Calculated properties

AM05 gives Sn₄Pd₃ (No. 12) (remark: doubtful: it includes the strain energy of another functional's geometry) an E_form of -0.5 eV/atom.
r2SCAN meta-GGA gives Ti₂PbCaO₆ (No. 146) an E_form of -3.0 eV/atom.
r2SCAN meta-GGA gives Sr2Ge (Fm-3m) an E_form of -0.6 eV/atom.
DFT (PBEsol) gives Hg2CdSn2S5 (R3m) an E_form of -0.3 eV/atom.
Experiment gives Ti2Cu3 (I4/mmm) a formation enthalpy of -46.8 kJ/mol (calorimetry). PET-OMat-S (machine-learned potential) gives Ti2Cu3 (I4/mmm) an E_form of -0.1 eV/atom.
r2SCAN+rVV10 predicts that a random alloy of In₀.₂₃₃Y₀.₇₆₇Te (No. 225) has an E_form of -1.3 eV/atom.
PBEsol+D3(BJ) predicts that NaAlI4 (I-4) (remark: doubtful: it includes the strain energy of another functional's geometry) has an E_form of -1.1 eV/atom.
vdW-DF3-opt2 predicts that ordered Ga₀.₅Al₀.₅P₀.₇₅Sb₀.₂₅ (No. 35) has an E_form of -0.4 eV/atom.
r2SCAN+U gives Fe₂MgBa₂B₂P₄O₁₈ (No. 1) an E_form of -2.7 eV/atom.
r2SCAN+rVV10 predicts that potassium tellurite (No. 147) has an E_form of -1.7 eV/atom.
LAK gives GaBa₂Se₄ (No. 14) an E_form of -1.6 eV/atom.
DFT (PBEsol) gives Mg₂HgSSe₂ (No. 156) an E_form of -0.9 eV/atom.